## Na (space group Im-3m)
DFT (r2SCAN) results
cell volume per atom: 37.7 Å³ per atom
lab value: volume = 37.71 Å³/atom (5 K, diffraction)

## SrGeSeS (space group Cmc21)
hybrid DFT (HSE06) results
calculated energy gap: 1.90 eV

## KFe2Mo2O10H3 (space group C2/m)
r2SCAN+U results
site magnetic moment (max.): 3.44 Bohr magnetons
saturation magnetisation μ_0M_s: 0.00 T
energy of the lowest non-ferromagnetic order relative to the ferromagnetic state: -8 meV per magnetic atom

## SrHgO2 (space group P63/mmc)
DFT (r2SCAN) results
cell volume per atom: 19.8 Å³ per atom
lab value: SrHgO2 (P3221): volume = 20.14 Å³/atom (diffraction)

## Al4As3P (space group Pm)
DFT (LDA) results
heat of formation: -0.25 eV per atom

## Ti2TaNbC4 (space group P4/mmm)
DFT (r2SCAN) results
elastic stiffness constant C33: 653.2 GPa
elastic stiffness constant C44: 203.0 GPa
polycrystalline Poisson's ratio ν (Hill average): 0.200
polycrystalline P-wave velocity: 8.558 km/s
vt (polycrystal): 5.242 km/s
ΘD (elastic): 782.0 K

## La3In (space group P63/mmc)
DFT-PBE results
magnetic moment per atom: 0.00 Bohr magnetons per atom

## Cs2RhH5 (space group P42nm)
DFT (r2SCAN) results
calculated energy gap: 2.45 eV